Ag₁₇Ca₂ in #166 / DFT-r2SCAN / field gradient Vzz (Ca) 0.82 ×10²¹ V/m² / field gradient's asymmetry (Ca) 0.00 / quadrupole coupling size (Ca) 0.806 MHz / highest NQR line (Ca) 0.173 MHz
schafarzikite (FeO₄Sb₂) / PBE+U / volume 17 Å³/atom; vs expt.: volume 15.58 Å³/atom (diffraction)
Pmn2₁ Ag₃AsS₄ (010) on C222₁ Y₃TaO₇ (110) / r2SCAN+rVV10 / work of separation 0.876 J/m² / shortest distance across 2.25 Å / interface dipole 1.11 eV
RhS₂SeY₄ in #10 / DFT-r2SCAN / band centre from the Fermi level (filled shells, S 3p) -5.04 eV
PtS₅Te₂₄Zn₃₀ in #5 / HSEsol / density 5.71 g/cm³ / energy above competing phases 68 meV/atom
Ir₃RuSc₂Si₄ in #115 / DFT-r2SCAN (remark: metallic, and in good metals electrons carry most of the heat) / bulk over shear modulus 4.73 / longitudinal sound speed 5.21 km/s / transverse sound speed 2.12 km/s / mean sound speed 2.40 km/s / Debye temperature 284 K / minimum lattice thermal conductivity 0.83 W/(m K)
CsH₄KRb₂ in #123, -3% biaxial strain in the (001) plane / PET-OMat-S (machine-learned potential) / lowest optical phonon at the zone centre (negative if imaginary) 39.10 cm⁻¹
Rb2MgPu2Se6 in C2/m / r2SCAN+rVV10 / volume 32 Å³/atom
MgSe₂Zn in #31 / r2SCAN+rVV10 and r2SCAN (remark: signs depend on the cell's orientation) / piezoelectric strain coefficient (d15) -5.4 pC/N / piezoelectric strain coefficient (d24) 4.9 pC/N / piezoelectric strain coefficient (d31) -1.7 pC/N / piezoelectric strain coefficient (d32) 2.8 pC/N / piezoelectric strain coefficient (d33) -1.1 pC/N
LaPdSb in #186 / r2SCAN+rVV10 / resistivity times mean free path along worst axis 548 ×10⁻¹⁶ Ω m²
Np₃P₆ScU₂ in #12 / DFT-r2SCAN / nearest neighbours (Sc–P) 2.76 Å / nearest neighbours (U–P) 2.82 Å / nearest neighbours (Np–P) 2.86 Å
LiUI4 in C2/m / DFT-HSE06 / calculated least direct gap 2.06 eV
Ga₂SiTe in #122 / HSE06+D3 / calculated least direct gap 1.52 eV / density 4.92 g/cm³ / energy above competing phases 37 meV/atom
LuPt in #62 / DFT-r2SCAN / nearest neighbours (Lu–Pt) 2.82 Å
Sb₄Sc₇Zr in #121 / DFT-PBEsol / formation energy -0.8 eV/atom
ZrNi₂Ga on an AlSb (001) substrate / r2SCAN with HSE06 band edges (remark: this method failed its lab check) / electron barrier 0.84 eV / hole barrier 0.73 eV